Computed values

triclinic C9H10Cl2CuN2 (P-1)
functional: r2SCAN+rVV10 shifted to the HSE06 gap
direct optical absorption onset E_onset at 1 μm⁻¹: 3.12 eV
calculated energy difference ΔE (absorption onset minus band gap): 0.04 eV
direct optical absorption onset E_onset at 10 μm⁻¹: 3.64 eV
direct absorption coefficient at 589 nm: 0.00 per μm
theoretical maximum power conversion efficiency of a 0.5 μm thick solar cell from direct absorption: 3.0 %

Sr2CoAuN (P4/mmm)
functional: r2SCAN + SOC
magnetocrystalline anisotropy constant: 1.49 MJ/m³
magnetic anisotropy energy (MAE): 0.97 meV per magnetic atom

Na2TaN2 (R-3m)
functional: r2SCAN+rVV10
modulus of elasticity in shear: 35 GPa
Young's modulus: 92 GPa

BiAs2 (C2/m)
functional: r2SCAN+rVV10
DOS at EF with SOC: 0.03 per eV per atom

tetragonal CsRbK2OCl2 (I4mm)
functional: HSE
calculated electronic band gap: 2.32 eV

tetragonal Sr2Pd4GeAs3 (P-4m2), neutral v_Pd center (site 3 of 3), 30-atom cell, from the pure elements
functional: BEEF-vdW
remark: doubtful: it includes the strain energy of another functional's geometry
energy of formation: 1.06 eV

24R-SiC
functional: r²SCAN
modulus of elasticity in shear: 203 GPa
Young's modulus: 469 GPa
experimental value: SiC (phase not stated): shear modulus 183 GPa (ceramic, pressureless sintered, density 3163 kg/m3), Young's modulus 470 GPa (whisker)

orthorhombic KNd2CuS4 (Cmcm), gap: HSE06, wavelength: 589, thickness: 500
functional: r2SCAN with independent particles and HSE06's gap, at long wavelengths
static refractive index in the independent-particle approximation: 2.38
Δn(ω→0) in the IPA: 0.145

rhombohedral MoO2 (R3m)
functional: r2SCAN+U+rVV10
lattice vibrational free energy at 50 K: 84 meV per atom
lattice vibrational free energy at 100 K: 83 meV per atom
lattice vibrational free energy at 200 K: 78 meV per atom
lattice vibrational free energy at 298 K: 67 meV per atom
lattice vibrational free energy at 600 K: 2 meV per atom
lattice vibrational free energy at 1000 K: -137 meV per atom

rhombohedral CuMn3O8 (R-3m)
functional: r2SCAN+U+rVV10
ε″ (interband, 0.5 eV): 13
ε″ (interband, 0.75 eV): 1.9
ε″ (interband, 1 eV): 2.8
ε″ (interband, 1.25 eV): 4.2
ε″ (interband, 1.5 eV): 5.9
ε″ (interband, 2 eV): 4.0

tetragonal Ta4In (I4/m), (001) facet, 3.5 Å film
functional: HSE
remark: doubtful: it includes the strain energy of another functional's geometry
surface energy: 2.32 J/m^2

tetragonal CaAgYZn (P4mm)
functional: DFT-LDA
cell volume per atom: 22.1 Å³/atom

Mg6SeS2Te3 (P31m), -0.5% biaxial strain in the (0001) plane
functional: HSE
electron effective mass m*: 0.24 m_e

monoclinic ordered Ba3Sb0.5P1.5 (P21/m)
functional: r2SCAN+rVV10
heat of formation: -1.25 eV per atom

monoclinic Au2GaBr6 (C2/c)
functional: r2SCAN+rVV10
bromine 4p band centre (filled states only, Fermi level at zero): -3.37 eV

trigonal BaMg5P4 (P-3m1)
functional: optB88-vdW
heat of formation: -0.91 eV per atom

ZnSnAs2(100)/As2O5(100) stack
functional: r2SCAN+rVV10
work of separation W_sep: 1.41 J/m^2
shortest nearest-neighbour distance across the interface: 1.72 Å
interface dipole potential: -1.25 eV

rhombohedral La2NiAl6Si4 (R-3m)
functional: r²SCAN
Vzz at the La nucleus: 0.63 ×10²¹ V/m²
lanthanum electric field gradient (EFG) asymmetry parameter: 0.00
abs(CQ) for La: 3.13 MHz
highest nuclear quadrupole resonance frequency of lanthanum: 0.671 MHz
Vzz at the Ni nucleus: 0.03 ×10²¹ V/m²

Cu4(PO4)3 (P-1)
functional: r²SCAN
heat of formation: -1.61 eV per atom

Pt5Al (P4/mmm), neutral Al vacancy, 54-atom cell
functional: mBEEF
average DOS within approximately ±0.4 eV of the Fermi level: 1.000 states/eV per atom

monoclinic Li2CO3
functional: r2SCAN+D3
calculated minimum vertical gap between the valence and conduction bands: 5.95 eV
experimental value: optical gap 7.5 eV (roughly, between 7.1 and 7.6 eV by the onset's assumed shape, at 295 K, by reflection electron energy loss spectroscopy)

V4Ni2C (Fd-3m)
functional: r²SCAN
Vzz at the Ni nucleus: -3.36 ×10²¹ V/m²
nickel electric field gradient (EFG) asymmetry parameter: 0.38
abs(CQ) for Ni: 13.2 MHz
highest nuclear quadrupole resonance frequency of nickel: 6.74 MHz
Vzz at the C nucleus: -0.09 ×10²¹ V/m²
carbon electric field gradient (EFG) asymmetry parameter: 0.00

orthorhombic Sc2CrTeO8 (Cmmm)
functional: r²SCAN
Néel temperature TN: 8.7 K
mean-field ordering temperature: 11 K
θCW: -11 K
width of the magnon spectrum: 3.3 meV
maximum magnon velocity: 2.1 km/s
smallest spin wave velocity: 1.1 km/s

orthorhombic SrMgGe (Pnma)
functional: r2SCAN + SOC
remark: The undoped crystal's own electrons and holes change the coefficient by 10 μV/K or more up to 10¹⁹ per cm³ at 600 K and up to 10²⁰ at 900 K, and the second set's often at heavier doping and lower temperature too. Those values, of which some even have their sign reversed, hang on the gap, and on giving electrons and holes the same relaxation time. r2SCAN usually makes a gap too narrow. HSE06 gives these bands a gap of 0.35 eV
thermoelectric power of the undoped crystal parallel to the a axis at 300 K: 244 μV/K
thermoelectric power of the undoped crystal parallel to the a axis at 600 K: 77 μV/K
thermoelectric power of the undoped crystal parallel to the a axis at 900 K: 21 μV/K
thermoelectric power of the undoped crystal parallel to the b axis at 300 K: -422 μV/K
thermoelectric power of the undoped crystal parallel to the b axis at 600 K: -220 μV/K
thermoelectric power of the undoped crystal parallel to the b axis at 900 K: -136 μV/K